Table 9. First electron affinity of some elements
Element	EA (eV)
aluminum (Al)	0.43
silicon (Si)	1.39
phosphorus (P)	0.75
sulfur (S)	2.08
chlorine (Cl)	3.61
argon (Ar)	unbound
potassium (K)	0.50
calcium (Ca)	0.025
scandium (Sc)	0.18
titanium (Ti)	0.076